First-principles data

1. NbIr2 in Cmcm: MACE-MPA-0 (machine-learned potential) cell volume per atom 15.7 Å3/atom
2. CsCl-type plutonium antimonide: MACE-MPA-0 (machine-learned potential) cell volume per atom 26.9 Å3/atom [experimental value: PuSb (Fm-3m): volume 30.39 Å³/atom (diffraction)]
3. SrCa2LaAu4 in R-3m, #166: r2SCAN cell volume per atom 25.4 Å3/atom
4. Hf3C2Sb in P6_3/mmc, #194, biaxially strained by +1.5% in the (0001) plane: r2SCAN cell volume per atom 15.9 Å3/atom